Computed values

| compound | space group | case | theory | result | experiment |
|---|---|---|---|---|---|
| cubic ZnO2 | - | titanium dopant on a zinc site (Ti_Zn), 1 in every 8 substituted | PBE0 | calculated maximum bandgap in the neighbourhood of the Fermi energy 3.582 eV; calculated energy gap between occupied and unoccupied states 3.582 eV | ZnO2 (Pa-3): band gap = 4.6 eV (nanostructure, optical absorption) |
| AgPF6 | R-3, rhombohedral | - | DFT (r2SCAN) | energy above hull (E_hull) 0.0 meV/atom; cohesive energy E_c 3.89 eV atom⁻¹; crystal density 4.09 g cm⁻³ | - |